First-principles data

According to HSE, AlTe (R-3m, no. 166) has a theoretical direct band gap of 2.24 eV, a theoretical fundamental gap including spin–orbit effects of 1.50 eV and a theoretical minimum direct band gap with spin-orbit coupling of 2.17 eV.

At the r²SCAN level, GeMgMn (P-62m, no. 189) shows a volume of 17.3 Å3/atom. Measurements on GeMgMn (P4/nmm) find a volume of 17.14 Å³/atom (diffraction).

At the r2SCAN+U+rVV10 level, Cl6GaSnTi (C2, no. 5) shows a hole effective mass along a direction 21° from [101] of 1.6 m₀, a hole eff. mass (b direction) of 2.0 m₀ and a hole effective mass along a direction 10° from [10−1] of 3.8 m₀.

According to r2SCAN+U+rVV10, Br3CoFr (P63/mmc, no. 194) has a first-neighbor distance r(Co–Br) of 2.61 Å and a first-neighbor distance r(Fr–Br) of 3.80 Å.

At the r²SCAN level, GaMgNSc2 (P4/mmm, no. 123) (remark: metallic, and in good metals electrons carry most of the heat) shows a Pugh's ratio B/G of 1.19, a longitudinal sound velocity of 7.55 km/s, a S-wave velocity VS of 4.76 km/s, a vm of 5.23 km/s, a Debye temperature θD of 617 K and a κL,min of 1.5 W/(m·K).

According to r²SCAN, AgGe2Sc2 (P4/mbm, no. 127) has a NN Ge–Ge separation of 2.48 Å, a first-neighbor distance r(Ag–Ge) of 2.69 Å and a first-neighbor distance r(Sc–Ge) of 2.77 Å.

At the r²SCAN level, Au2MgY(111) surface (Fm-3m, no. 225) (outermost layer Mg, subsurface Au) shows a work function Φ of 3.61 eV.

According to r²SCAN, AuPd4Ti4 (I4/mmm, no. 139) has a mean imaginary dielectric constant ε₂ due to interband transitions at wavelengths of 800 to 2500 nm of 39.

At the r2SCAN+rVV10 level, Fr2MnS2 (Ibam, no. 72) shows a hole effective mass along the c axis of 3.1 m₀, a mh* (∥ a) of 16 m₀ and a hole eff. mass (b direction) of 34 m₀.

According to r2SCAN+U, FeK2NpO6 (Fm-3m, no. 225) has a formation energy relative to the convex hull of 44 meV/atom, a crystal density of 5.83 g/cm³ and a ΔHf (incl. SOC) of -2.387 eV/atom.

According to r2SCANh, rhombohedral Bi2Te3 (R-3m, no. 166) has a formation energy from the elements of -0.27 eV/atom. Measurements on it find a formation enthalpy of -17.9 kcal/mol (298 K, EMF).

According to r²SCAN, Ag2BaPt3 (P6/mmm, no. 191) (remark: metallic, and in good metals electrons carry most of the heat) has a Pugh's ratio B/G of 2.39, a longitudinal sound velocity of 3.87 km/s, a S-wave velocity VS of 2.01 km/s, a vm of 2.25 km/s, a Debye temperature θD of 246 K and a κL,min of 0.59 W/(m·K).

According to r2SCAN with HSE06 band edges, an oxygen vacancy defect in scheelite-type O4ScV (I41/a, no. 88) (defect formation energy minimized over growth conditions) has a formation energy in the +2 charge state with the Fermi level at the valence band maximum of -3.51 eV and a formation energy in the +1 charge state with the Fermi level at the valence band maximum of -1.03 eV.

At the GGA-PBEsol level, BiHf2O8Sc (P2, no. 3) shows a B0 of 155 GPa.

At the PBEsol with spin–orbit coupling level, L21 Au2InY shows a Drude plasma energy of 6.1 eV, a root-mean-square Fermi velocity of 0.83 ×10⁶ m/s, a N(EF) for both spins of 0.42 per eV per atom, an electron-phonon coupling strength of 0.81, an electron-phonon coupling parameter for transport of 0.86 and an energy below which phonons contribute 50% of the transport coupling constant λtr of 4.5 meV.

According to r2SCAN+U, ZnAlMoO4 (Cmcm) has a B0 of 188 GPa.

At the GGA-PBEsol level, ordered PtCd0.5Zn0.5 (Pmmm, no. 47) shows a softest optical mode frequency at q = 0 (negative if unstable) of 81.35 cm⁻¹, a λ of 0.148 and an average distance an electron travels between collisions at 300 K of 34.01 nm.

At the HSE06+BSE level, La2O7Ti2 (C2/m, no. 12) (remark: doubtful) shows a lowest direct exciton binding energy of 1.154 eV, a lowest bright exciton energy of 4.742 eV and a refractive index n at 589 nm with electron-hole interaction of 2.064.

At the r²SCAN level, Al4CuY2Zn3 (P-4m2, no. 115) shows a B0 of 89 GPa.

According to r²SCAN, P2Pd4SnSr (P4/mmm, no. 123) has a plasma frequency ωp of 4.72 eV, a r.m.s. Fermi speed of 6.26 ×10⁵ m/s, an interconnect figure of merit ρλ of 14.1 ×10⁻¹⁶ Ω m², a lowest plasma frequency ωp of 3.99 eV, a highest plasma frequency ωp in any direction of 5.05 eV and a ρλ product along the best axis of 12.3 ×10⁻¹⁶ Ω m².

According to r²SCAN, Cr2Li2Se5Sr (P21/m, no. 11) (remark: the magnetic order is undecided) has a largest atom-resolved magnetic moment of 2.97 μ_B, a saturation magnetisation μ_0M_s of 0.33 T and an energy gain of the FM state over the most stable alternative spin configuration of 0.0 meV per magnetic atom.

According to r²SCAN, CsF4PdRb (Pmmm, no. 47) has a magnitude of CQ(Rb) of 8.46 MHz, a highest ν_NQR(Rb) of 4.75 MHz, an electric field gradient Vzz at F of 14.6 ×10²¹ V/m² and a (Vxx − Vyy)/Vzz at the F site of 0.06.

According to r2SCAN+rVV10 with HSE06 band edges, P63/mmc InGaO3(11-20) on Fm-3m PbS(100) has a valence band offset ΔEv (positive if lower in PbS) of -2.43 eV.

At the r2SCAN+rVV10 level, I4MnSn (P2/c, no. 13) shows an E_exf of 12.4 meV/Å^2 and an exfoliation energy without dispersion correction of 2.05 meV/Å^2.